{"formula": "AuCaSi3Sr", "sg": "Fmmm", "case": "Pt(Au), site fraction 1/4", "xc": "r2SCAN+SOC", "electronic density of states near the Fermi level (within about 0.4 eV) [states/eV per atom]": 0.240}
{"formula": "Ca3Cr2Si3O12", "sg": "Ia-3d", "measured": "volume = 10.79 Å³/atom (diffraction)", "xc": "r2SCAN+U", "mean atomic volume [Å^3/atom]": 10.8}
{"formula": "α-SnSe", "sg": "Pnma", "case": "O on Se's site, in the growth that favours it most", "xc": "r2SCAN+rVV10 with HSE06 band edges", "charge-state 0 formation energy (E_F at the VB maximum) [eV]": 0.86}
{"formula": "Al2As4CaSr2", "sg": "C2/m", "xc": "hybrid DFT (HSE06)", "computed bandgap energy [eV]": 0.77}
{"formula": "CN3Zr4", "sg": "R-3m", "xc": "DFT (r2SCAN)", "remark": "metallic, and in good metals electrons carry most of the heat", "κ_e (Wiedemann–Franz, 300 K) [W/(m·K)]": 43, "B/G": 1.53, "speed of longitudinal sound waves [km/s]": 8.20, "sound velocity v_T (shear mode) [km/s]": 4.85, "mean sound speed [km/s]": 5.37, "θ_D [K]": 692, "amorphous limit of the lattice thermal conductivity [W/(m·K)]": 1.9}
{"formula": "PdPtBi2", "sg": "P-3m1", "case": "(11-20) surface", "xc": "DFT (r2SCAN)", "ΔE_H* (r2SCAN) [eV]": -0.25}
{"formula": "As2NiTi6", "sg": "P-62m", "xc": "DFT (r2SCAN)", "mean atomic volume [Å^3/atom]": 15.5}
{"formula": "CGaOY", "sg": "R-3m", "xc": "DFT (LDA)", "average electron effective mass [m0]": 0.54}
{"formula": "BaP2Pd", "sg": "Cmcm", "xc": "DFT (r2SCAN)", "position of the reflectivity dip [nm]": 400, "reflectivity at the bottom of the spectral dip [%]": 31}
{"formula": "PbCu(HF2)F4", "sg": "P-1", "xc": "DFT (r2SCAN)", "d_NN(H–F) [Å]": 1.15, "d_NN(Cu–F) [Å]": 1.76, "d_NN(Pb–F) [Å]": 2.48}
{"formula": "B6Fe2Sc", "sg": "Immm", "xc": "DFT (r2SCAN)", "ρλ product along the least favorable axis [×10⁻¹⁶ Ω m²]": 34.7}
{"formula": "Zr-B-Nb glass (22 at.% B and 11 at.% Nb, balance Zr)", "xc": "DFT (r2SCAN)", "remark": "a learned potential made the glass; not converged", "Seebeck coefficient at 300 K [uV/K]": 2.6}
{"formula": "CuIn2LiTe4", "sg": "I-42m", "xc": "PBE0-1/3", "mean atomic volume [Å^3/atom]": 31.4}
{"formula": "Ag3Ca6Ge5", "sg": "Cm", "case": "(001) surface, top layer Ca, then Ag and Ge and, on the other side, top layer CaGe, then CaGe, CaGe, CaGe and Ca", "xc": "DFT (r2SCAN)", "average surface energy [J/m²]": 0.83, "azimuthally averaged mean surface stress (tensile > 0) [N/m]": 1.0}
{"formula": "InSb2Zr2", "sg": "P4/mbm", "xc": "DFT (r2SCAN)", "DOS at the Fermi level [per eV per atom]": 0.51}
{"formula": "NaPbMoF6", "sg": "P-31c", "xc": "r2SCAN+U", "energy above the hull (EAH) [meV atom⁻¹]": 7, "density [g/cm^3]": 5.07, "formation energy E_f calculated with spin–orbit coupling (SOC) [eV/atom]": -2.733}
{"formula": "CuGeNb", "sg": "I4/mmm", "xc": "DFT (r2SCAN)", "stiffness matrix element C11 [GPa]": 263, "stiffness matrix element C12 [GPa]": 129, "stiffness matrix element C13 [GPa]": 136, "stiffness matrix element C33 [GPa]": 273, "stiffness matrix element C44 [GPa]": 81.7, "stiffness matrix element C66 [GPa]": 154}
{"formula": "Co2Si2Ta", "sg": "I4/mmm", "xc": "hybrid DFT (HSE06)", "computed bandgap energy [eV]": 0.00}
{"formula": "Ag2AlF5", "sg": "Cmcm", "xc": "DFT (r2SCAN)", "band gap pressure coefficient [meV/GPa]": 10.2, "computed volumetric deformation potential of the energy gap [eV]": -0.62, "computed hydrostatic deformation potential of the lowest direct gap (dE/d ln V) [eV]": -0.40, "incompressibility K [GPa]": 61.1}
{"formula": "TiNb3V", "sg": "P21/m", "xc": "DFT (r2SCAN)", "Ti 3d PDOS at E_F (states/eV/Ti atom)": 1.12, "Nb 4d PDOS at E_F (states/eV/Nb atom)": 0.88, "V 3d PDOS at E_F (states/eV/V atom)": 0.87}
{"formula": "AgAl5Sc6", "sg": "Cmmm", "xc": "DFT (r2SCAN)", "Sc 3d electron count per atom (filled states)": 1.9, "E_F-referenced center of mass of the occupied Sc 3d partial DOS [eV]": -1.77, "Ag 4d electron count per atom (filled states)": 9.7, "E_F-referenced center of mass of the occupied Ag 4d partial DOS [eV]": -5.25, "Al 3p electron count per atom (filled states)": 2.5, "E_F-referenced center of mass of the occupied Al 3p partial DOS [eV]": -2.52}
{"formula": "IrMnO6Pd", "sg": "P-31c", "xc": "r2SCAN+U", "average QTAIM atomic volume of Mn [Å3]": 8.9, "average QTAIM atomic volume of Pd [Å3]": 10.7, "average QTAIM atomic volume of Ir [Å3]": 10.8, "average QTAIM atomic volume of O [Å3]": 11.2}
{"formula": "PbSi5", "sg": "C2/m", "case": "+2.4% (001) biaxial strain", "xc": "PET-OMAD-S (machine-learned potential)", "frequency of the lowest Γ-point optical mode (negative values denote imaginary frequencies) [cm⁻¹]": 43.82}
{"formula": "Mg2MnN4Nb", "sg": "P2/m", "xc": "DFT (r2SCAN)", "CIELAB lightness L*": 62, "CIELAB red-green coordinate a*": -2, "CIELAB b*": -7, "C*": 7}
{"formula": "C16 Al2Cu", "xc": "DFT (LDA)", "electronic density of states near the Fermi level (within about 0.4 eV) [states/eV per atom]": 0.338}
{"formula": "Si→B substitution at the NiSi(101)/Si(111) junction interface", "case": "1.95×10¹⁴ cm⁻²", "xc": "DFT (r2SCAN)", "remark": "the Fermi level reaches a band edge; an idealized interface; this method failed its lab check", "electron Schottky barrier height shift, doped minus undoped [eV]": 0.38}
{"formula": "BrI3Na2Sn", "sg": "I4mm", "case": "under an applied pressure of 6 GPa", "xc": "hybrid DFT (HSE06)", "mean atomic volume [Å^3/atom]": 33.6}
{"formula": "Ir4SiZn3", "sg": "I4/mmm", "xc": "DFT (r2SCAN)", "remark": "metallic, and in good metals electrons carry most of the heat", "B/G": 2.28, "speed of longitudinal sound waves [km/s]": 5.05, "sound velocity v_T (shear mode) [km/s]": 2.65, "mean sound speed [km/s]": 2.97, "θ_D [K]": 373, "amorphous limit of the lattice thermal conductivity [W/(m·K)]": 1.0}
{"formula": "RhTa", "sg": "Pmma", "xc": "DFT (r2SCAN)", "electronic density of states near the Fermi level (within about 0.4 eV) [states/eV per atom]": 0.776}
{"formula": "Ag3GaIn2Se6", "sg": "C2", "xc": "r2SCAN+rVV10", "B_0 [GPa]": 55}
{"formula": "F6GaPd", "sg": "P-1", "xc": "DFT (r2SCAN)", "n-type DOS effective mass [m0]": 20, "electron effective density of states (Nc) at 300 K [per cm³]": 2.3e+21, "spacing of the two lowest conduction bands in the spin channel of the CBM [eV]": 0.38, "valence-band hole effective mass [m0]": 5.4, "m_dh* [m0]": 5.2, "effective valence band density of states (300 K) [per cm³]": 3e+20}
{"formula": "CsCl-type potassium chloride", "measured": "KCl (Fm-3m): cohesive energy = 3.32 eV per atom (298 K); KCl (sylvine, cubic, Fm-3m): density = 1.99 g/cm³", "xc": "r2SCAN+rVV10", "energy above the hull (EAH) [meV atom⁻¹]": 30, "cohesive energy [eV/atom]": 3.38, "density [g/cm^3]": 2.38}